Calculated properties

TbTe (Fm-3m) (element: Te) was studied in r2SCAN+rVV10, harmonic, where its ratio of the lowest phonon gap's upper edge to its lower (1 if there is no gap) by r2SCAN equals 1.43, its zero-point energy by r2SCAN equals 18.4 meV per atom, its vibrational entropy at 298 K by r2SCAN equals 95.6 J/(mol K), its mean frequency of Te's vibrations by r2SCAN equals 119 cm⁻¹ and its mean force constant of Te by r2SCAN equals 120 N/m. When it is measured, the standard entropy is 110 J/(mol K) (at 298 K, from electromotive forces of cells). CaLaFe4Si4 (P4/mmm) was studied in PBEsol+DMFT, where its electronic heat capacity coefficient γ equals 30.35 mJ/(mol K²). Within r2SCAN+U, CoIn2TeO8 (Cmmm) is found to have an energy above hull of 147 meV/atom, a states at Fermi level of 0.20 per eV per atom, an unenhanced Sommerfeld coefficient of 5.6 mJ/(mol K²), a density of 6.43 g/cm³ and a formation energy with spin-orbit coupling of -1.360 eV/atom. monoclinic Cu₄NiSi₂S₇ (C2) (at 3 GPa) was studied in PBEsol+DMFT, where its electronic heat capacity coefficient γ equals 34.66 mJ/(mol K²). Within DFT (r2SCAN), tetragonal Ti₂NbBi (P4/mmm) is found to have an energy above hull of 55 meV/atom, a cohesive energy of 4.65 eV/atom, a states at Fermi level of 0.70 per eV per atom, an unenhanced Sommerfeld coefficient of 6.60 mJ/(mol K²), a density of 8.86 g/cm³ and a formation energy with spin-orbit coupling of -0.098 eV/atom. amorphous W65Si29Al6 was studied in DFT (r2SCAN) (remark: a learned potential made the glass; some cells are partly ordered), where its vibrational entropy at 300 K equals 3.81 k_B per atom and its zero-point energy equals 37.4 meV/atom. Within PBEsol+DMFT, Mn3Si (Pm-3n) is found to have an electronic heat capacity coefficient γ of 34.468 mJ/(mol K²). Measurements on Mn3Si (Fm-3m) find a Sommerfeld coefficient of 68.8 mJ/(mol K²) (roughly, at low temperatures, from the heat capacity, on a polycrystal). trigonal Y₃Bi₂Sb (P-3m1) was studied in r2SCAN+rVV10, where its energy above hull equals 1 meV/atom, its cohesive energy equals 4.71 eV/atom, its states at Fermi level equals 0.12 per eV per atom, its unenhanced Sommerfeld coefficient equals 1.62 mJ/(mol K²), its density equals 7.30 g/cm³ and its formation energy with spin-orbit coupling equals -1.218 eV/atom. rhombohedral Sr₂Ca₂Au₃ (R-3m) was studied in DFT (r2SCAN), where its energy above hull equals 81 meV/atom, its cohesive energy equals 3.26 eV/atom, its states at Fermi level equals 0.79 per eV per atom, its unenhanced Sommerfeld coefficient equals 13.02 mJ/(mol K²), its density equals 6.91 g/cm³ and its formation energy with spin-orbit coupling equals -0.701 eV/atom. hexagonal Ba₂Mn₂Sb₂O (P6₃/mmc) was studied in r2SCAN+rVV10, where its isochoric heat capacity (50 K) equals 68.6 J/(mol K), its isochoric heat capacity (100 K) equals 121.1 J/(mol K), its isochoric heat capacity (200 K) equals 154.0 J/(mol K), its isochoric heat capacity (298 K) equals 163.8 J/(mol K), its isochoric heat capacity (600 K) equals 171.5 J/(mol K) and its isochoric heat capacity (1000 K) equals 173.6 J/(mol K). Within r2SCAN, quasi-harmonic to first order, at constant pressure, with the electrons' part, if any, cubic Nd₂Zr₂O₇ (Fd-3m) is found to have a heat capacity at constant pressure at 300 K by r2SCAN of 227 J/(mol K). When it is measured, the heat capacity is 223.39 J/(mol K) (298 K). AuSn2 with Pt on 3 of 8 Au sites and Ga on 5 of 16 Sn sites was studied in DFT (r2SCAN) (remark: it fails the test of stability), where its volume change on forming from the elements equals 1.15 %, its heat of formation equals -0.2780 eV/atom and its energy above competing phases equals 0.0586 eV/atom. Within PBEsol+DMFT, trigonal NbTa₃Co₇Cu (P3m1) is found to have an electronic heat capacity coefficient γ of 64.84 mJ/(mol K²). Within r2SCAN+rVV10, NiPtBi4 (P21/c) is found to have an energy above hull of 27 meV/atom, a cohesive energy of 3.65 eV/atom, a states at Fermi level of 0.33 per eV per atom, an unenhanced Sommerfeld coefficient of 4.62 mJ/(mol K²), a density of 12.48 g/cm³ and a formation energy with spin-orbit coupling of -0.056 eV/atom. monoclinic Sr₃CaSn₄O₁₂ (Pm) was studied in DFT (r2SCAN), where its vibrational entropy (50 K) equals 26 J/(mol K), its vibrational entropy (100 K) equals 108 J/(mol K), its vibrational entropy (200 K) equals 286 J/(mol K), its vibrational entropy (298 K) equals 434 J/(mol K), its vibrational entropy (600 K) equals 742 J/(mol K) and its vibrational entropy (1000 K) equals 986 J/(mol K). half-Heusler HfPtSn (element: Pt) was studied in r2SCAN+rVV10, harmonic, where its ratio of the lowest phonon gap's upper edge to its lower (1 if there is no gap) by r2SCAN equals 1.08, its zero-point energy by r2SCAN equals 25.8 meV per atom, its vibrational entropy at 298 K by r2SCAN equals 110.4 J/(mol K), its mean frequency of Pt's vibrations by r2SCAN equals 128 cm⁻¹, its mean force constant of Pt by r2SCAN equals 207 N/m and its root-mean-square displacement of Pt along one axis at 0 K by r2SCAN equals 0.0279 Å. Within PET-OMAD-S (machine-learned potential), orthorhombic MgSnPBi (I2₁2₁2₁) is found to have a lowest optical phonon at the zone centre (negative if imaginary) of 40.68 cm⁻¹, a mean linear thermal expansion coefficient at 300 K of 12.40 10⁻⁶/K, a mean Grüneisen parameter at 300 K of 1.152, a heat capacity at constant pressure at 300 K of 94.40 J/(mol K) and an entropy at 298.15 K of 154.36 J/(mol K). Within DFT (r2SCAN), Y3ScSi2 (Immm) is found to have an energy above hull of 55 meV/atom, a cohesive energy of 4.95 eV/atom, a states at Fermi level of 0.59 per eV per atom, an unenhanced Sommerfeld coefficient of 8.34 mJ/(mol K²) and a density of 4.20 g/cm³. Within DFT (r2SCAN), orthorhombic V₃CSb (Cmcm) is found to have an energy above hull of 92 meV/atom, a cohesive energy of 5.20 eV/atom, a states at Fermi level of 0.61 per eV per atom, an unenhanced Sommerfeld coefficient of 7.20 mJ/(mol K²), a density of 6.93 g/cm³ and a formation energy with spin-orbit coupling of -0.361 eV/atom. orthorhombic Zr₂CuAl₄ (Cmcm) was studied in DFT (r2SCAN), where its energy above hull equals 57 meV/atom, its cohesive energy equals 4.74 eV/atom, its states at Fermi level equals 0.46 per eV per atom, its unenhanced Sommerfeld coefficient equals 7.70 mJ/(mol K²) and its density equals 4.91 g/cm³. Within DFT (r2SCAN), orthorhombic KNa₂AuO₂ (Pnnm) is found to have an isochoric heat capacity (50 K) of 40.8 J/(mol K), an isochoric heat capacity (100 K) of 81.0 J/(mol K), an isochoric heat capacity (200 K) of 118.2 J/(mol K), an isochoric heat capacity (298 K) of 132.0 J/(mol K), an isochoric heat capacity (600 K) of 144.6 J/(mol K) and an isochoric heat capacity (1000 K) of 147.6 J/(mol K). Within DFT (r2SCAN), tetragonal Sr₂Pt₄Al₃Si (P-4m2) is found to have an energy above hull of 60 meV/atom, a cohesive energy of 5.20 eV/atom, a states at Fermi level of 0.46 per eV per atom, an unenhanced Sommerfeld coefficient of 11.0 mJ/(mol K²), a density of 9.13 g/cm³ and a formation energy with spin-orbit coupling of -1.005 eV/atom. Within PBEsol+DMFT, orthorhombic LaNi₂PC (Cmcm) is found to have an electronic heat capacity coefficient γ of 12.160 mJ/(mol K²). Within PBEsol+DMFT, tetragonal NaLiBa₂Nb₄O₁₂ (I4/mmm) (at 3 GPa) is found to have an electronic heat capacity coefficient γ of 12.02 mJ/(mol K²). orthorhombic Hg (Cmmm) was studied in DFT (r2SCAN), where its energy above hull equals 0.0 meV/atom, its cohesive energy equals 0.47 eV/atom, its states at Fermi level equals 0.27 per eV per atom, its unenhanced Sommerfeld coefficient equals 0.65 mJ/(mol K²), its density equals 12.64 g/cm³ and its formation energy with spin-orbit coupling equals -0.006 eV/atom. Experimentally, Hg (rhombohedral, R-3m) has a Sommerfeld coefficient of 1.8 mJ/(mol K²). Experimentally, Hg (solid, R-3m) has a cohesive energy of 0.694 eV per atom and a density of 14.26 g/cm³ (single crystal, 227 K). Within PBEsol+DMFT, cubic Ni₇Hg (Fm-3m) is found to have an electronic heat capacity coefficient γ of 132.96 mJ/(mol K²). Within DFT (r2SCAN), LaMn4P12 (Im-3) is found to have an energy above hull of 63 meV/atom, a cohesive energy of 3.88 eV/atom, a states at Fermi level of 0.28 per eV per atom, an unenhanced Sommerfeld coefficient of 11.2 mJ/(mol K²) and a density of 4.78 g/cm³. Within DFT (r2SCAN), potassium dawsonite (KAl(CO₃)(OH)₂) is found to have an isochoric heat capacity (50 K) of 24 J/(mol K), an isochoric heat capacity (100 K) of 58 J/(mol K), an isochoric heat capacity (200 K) of 107 J/(mol K), an isochoric heat capacity (298 K) of 141 J/(mol K), an isochoric heat capacity (600 K) of 194 J/(mol K) and an isochoric heat capacity (1000 K) of 219 J/(mol K). orthorhombic Y₄PdPt₃ (Pmm2) was studied in DFT (r2SCAN), where its energy above hull equals 9 meV/atom, its cohesive energy equals 5.95 eV/atom, its states at Fermi level equals 0.67 per eV per atom, its unenhanced Sommerfeld coefficient equals 12.64 mJ/(mol K²), its density equals 9.80 g/cm³ and its formation energy with spin-orbit coupling equals -1.217 eV/atom. Within PBEsol+DMFT at 600 K with a fixed double counting, monoclinic Ti₄NbTe₈ (C2/m) is found to have a magnetic ions' share of the states at the poorer edge of the gap by DMFT, taken as 0 if there is no gap or a wide band sets it of 0.00 % and an electronic heat capacity coefficient by DMFT of 46.1 mJ/(mol K²). The (100) surface of TbNiSb2 (P4/nmm) (6.4 Å film) was studied in PBEsol+DMFT, where its electronic heat capacity coefficient γ equals 8.048 mJ/(mol K²). ZnTaNbO6 (P21212) was studied in DFT (r2SCAN), where its vibrational entropy (50 K) equals 9.9 J/(mol K), its vibrational entropy (100 K) equals 40.5 J/(mol K), its vibrational entropy (200 K) equals 110.7 J/(mol K), its vibrational entropy (298 K) equals 171.0 J/(mol K), its vibrational entropy (600 K) equals 304.2 J/(mol K) and its vibrational entropy (1000 K) equals 413.1 J/(mol K).